Computed values

## orthorhombic MoO$_{3}$ in Cmcm, biaxially strained by +3% in the (010) plane, cell otherwise fixed
rev-vdW-DF2 results
remark: doubtful: the gap is so narrow that the bands may be crossed or inverted
calculated smallest direct gap: 0.751 eV
observed: MoO3 (orthorhombic alpha-MoO3, Pnma): smallest direct gap = 3.2 eV (nanostructure, diffuse reflectance spectroscopy)

## CuScO$_{2}$:Mg ([Mg] = 10^16.6 cm⁻³, growth temperature 1100 °C, anion share 0.6, Cu share 1)
HSE06 defect energies in mass-action equilibrium results
log10 of the compensating charge per cm³: 16.95
log10 of the solubility per cm³: 20.19
supersaturation: -1.13 eV

## orthorhombic Ta$_{2}$TlSe$_{4}$ in Imm2
DFT-r2SCAN results
density: 8.21 g/cm³
cohesive energy: 4.90 eV/atom
states at Fermi level: 0.37 per eV per atom

## rhombohedral ScKTe$_{2}$ in R$\bar{3}$m
LAK results
volume: 33.7 Å³/atom

## trigonal PtMg$_{2}$Te$_{2}$I$_{4}$ in P$\bar{3}$m1
r2SCAN with spin-orbit coupling results
band gap with spin-orbit coupling in r2SCAN: 0.79 eV

## LiBiO3 in R3c, temperature: 300
Boltzmann equation in PET-MAD, on a structure that the potential relaxed and DFT didn't results
mean lattice thermal conductivity at 300 K by the Boltzmann equation in a learned potential: 9.20 W/(m K)
lattice thermal conductivity in its best direction at 300 K by the Boltzmann equation in a learned potential: 10.79 W/(m K)
lattice thermal conductivity in its worst direction at 300 K by the Boltzmann equation in a learned potential: 8.40 W/(m K)
ratio of the best direction's lattice thermal conductivity to the worst's at 300 K by the Boltzmann equation in a learned potential: 1.29
mean lattice thermal conductivity with one isotope of each element at 300 K by the Boltzmann equation in a learned potential: 9.23 W/(m K)
mean width of the phonons, as a share of their frequency, at 300 K by the Boltzmann equation in a learned potential: 2.0 %

## rhombohedral PtPdBa$_{6}$ in R$\bar{3}$
r2SCAN, for the best-conducting or the mean polarisation results
energy of the lowest plasmon for the best-conducting or the mean polarisation: 6.34 eV

## monoclinic MgZnC$_{2}$N$_{4}$ in C2/m
DFT-HSE06 results
formation energy: -0.32 eV/atom

## tetragonal In$_{4}$Pd$_{3}$ in P4/mmm
DFT-PBEsol results
density: 9.74 g/cm³
states at Fermi level: 0.38 per eV per atom

## cubic In$_{3}$La in Pm$\bar{3}$m
DFT-PBE results
lowest optical phonon at the zone centre (negative if imaginary): 68.55 cm⁻¹

## tetragonal BiSI in I4$_{1}$md
r2SCAN+rVV10 results
formation energy: -0.46 eV/atom
observed: BiSI (Pnma): formation enthalpy = -121.7 kJ/mol, or -0.4204 eV/atom (powder, 298 K, EMF of concentration cells)

## cubic IrScLiGe in F$\bar{4}$3m
DFT-PBEsol results
logarithmic mean energy of the phonons that couple: 14.6 meV
London penetration depth without defects: 56 nm
coherence length without defects: 147 nm
spread of the superconducting gap over the Fermi surface: 22 %
product of λ and the phonons' mean square energy: 231 meV²
thermodynamic critical field at 0 K: 31 mT